First-principles data

PBEsol gives Zr3TaC2N2 (R-3m) a volume of 11.8 Å³ per atom. When C5H5AgClN5O4 (P-1) is measured, the volume is 10.72 Å³/atom (113 K, diffraction). r2SCAN+rVV10 gives C5H5AgClN5O4 (P-1) a volume of 10.4 Å³ per atom. r2SCAN gives Er₂ZrS₅ (Pnma) a volume of 20.0 Å³ per atom. In the lab, unstrained Ba2Si3O8 (P21) shows a volume of 15.67 Å³/atom (diffraction). r2SCAN gives Ba₂Si₃O₈ (P2₁) (-0.75% biaxial strain in the (001) plane) a volume of 15.6 Å³ per atom. r2SCAN+SOC gives ZrTiC (C2/m) a volume of 15.2 Å³ per atom. r2SCAN predicts that YScZnIn (F-43m) has a volume of 22.6 Å³ per atom. HSEsol gives SrHg₃Ga (I4mm) (+1.5% uniaxial strain along [100]) a volume of 24.6 Å³ per atom. r2SCAN gives MgIr₃Ga₂ (P4/mmm) a volume of 14.1 Å³ per atom. r2SCAN gives NbRuGe (Ima2) a volume of 15.3 Å³ per atom. Experiment gives YPO4 (I41/amd) a volume of 11.94 Å³/atom (diffraction). LDA gives xenotime YPO₄ (I4₁/amd) a volume of 11.5 Å³ per atom. r2SCAN gives La₁₂Si₆Bi (Im-3) a volume of 30.7 Å³ per atom. HSE06 gives TaMo₃Rh₂Co₂ (Fmm2) a volume of 13.7 Å³ per atom. In the lab, WSe2 (P63/mmc) shows a volume of 20.15 Å³/atom (diffraction). r2SCAN+rVV10 gives Td-WSe2 (Pmn21) (no spin) a volume of 21.3 Å³ per atom. MACE-MPA-0 (machine-learned potential) predicts that Cr5WOs2S8 (P1) has a volume of 14.4 Å³ per atom. r2SCAN gives Mg2CdZnO4 (Cm) (+1% biaxial strain in the (001) plane) a volume of 13.0 Å³ per atom. r2SCAN+D4 gives Lu6Y4Te15 (C2/m) a volume of 33.9 Å³ per atom.